r²SCAN+U run on Cs3SrPu2Br9 (P-3m1) finished: V/N = 42.2 Å^3/atom
r²SCAN run on LiGaTi2O6 (Cm) finished: V/N = 10.1 Å^3/atom
PBE0 run on Cs2Rb3KTa2O8 (R3) finished: V/N = 24.3 Å^3/atom
BEEF-vdW run on CdZrBi (P4/nmm) finished: V/N = 26.2 Å^3/atom
r²SCAN run on Mn23C6 (Fm-3m), P = 1.5 GPa (remark: doubtful) finished: V/N = 9.9 Å^3/atom; vs experiment: Mn23C6 (Fm-3m) at ambient pressure: volume = 10.25 Å³/atom (298 K, diffraction)
r²SCAN run on La3V2N6 (I4/mmm) finished: V/N = 13.8 Å^3/atom; vs experiment: volume = 14.01 Å³/atom (diffraction)
r²SCAN+rVV10 run on KBaHgSb (F-43m) finished: V/N = 35.0 Å^3/atom
GGA-PBEsol run on MgNiCuZn (F-43m), P = 7.5 GPa finished: V/N = 12.2 Å^3/atom
HSEsol run on HfTi2AlB (P4/mmm) finished: V/N = 16.1 Å^3/atom
PET-OMat-S (machine-learned potential) run on anti-rutile dititanium nitride finished: V/N = 12.4 Å^3/atom; vs experiment: volume = 12.37 Å³/atom (diffraction)
SevenNet-l3i5 (machine-learned potential) run on ZrGe3O8 (P2) finished: V/N = 10.4 Å^3/atom
r²SCAN run on V2FeRh5 (Pbam) finished: V/N = 13.3 Å^3/atom
MACE-MPA-0 (machine-learned potential) run on Sr3RuO6 (C2/m) finished: V/N = 15.2 Å^3/atom
r²SCAN run on chalcopyrite magnesium silicon nitride (I-42d) finished: V/N = 10.5 Å^3/atom
HSEsol run on half-Heusler TiNiSb finished: V/N = 16.8 Å^3/atom; vs experiment: volume = 16.92 Å³/atom (diffraction)
rev-vdW-DF2 run on GeI4 (germanium(IV) iodide) (I-42m) finished: V/N = 43.1 Å^3/atom; vs experiment: GeI4 (Pa-3): volume = 42.02 Å³/atom (diffraction)